Simulation summary

Calculations on LiBe$_{2}$BO$_{4}$ (space group Pc, monoclinic) with HSE yield a theoretical energy gap of 9.29 eV.
With r2SCAN+U, we obtain for Ni$_{2}$Fe$_{2}$O$_{5}$ (space group C2/m, monoclinic) a theoretical energy gap of 1.42 eV.
With HSE06@PBE, we obtain for tetragonal BaO$_{2}$ (+3% shear strain between [110] and [001]) a theoretical energy gap of 3.95 eV.
With r2SCANh, we obtain for tetragonal SrSnO3 (space group I4/mcm) a theoretical energy gap of 3.50 eV. In the lab, SrSnO3 (Pnma) shows a band gap of 4.16 eV.
Calculations on LiBSiO$_{4}$ (space group I$\bar{4}$, tetragonal) (at 5 GPa) with HSEsol yield a theoretical energy gap of 8.69 eV.
Calculations on TiP-type ZrAs (+2.4% biaxial strain in the (0001) plane) with r²SCAN yield a theoretical energy gap of 0.00 eV. In experiments on unstrained ZrAs (P63/mmc), the band gap is 0 eV (metallic, no gap).
With HSEsol, we obtain for Zr$_{3}$Te$_{2}$S$_{2}$Cl$_{4}$ (space group P2, monoclinic) a theoretical energy gap of 0.74 eV.
Calculations on YBS$_{3}$ (space group R$\bar{3}$c, rhombohedral) with HSE yield a theoretical energy gap of 3.18 eV.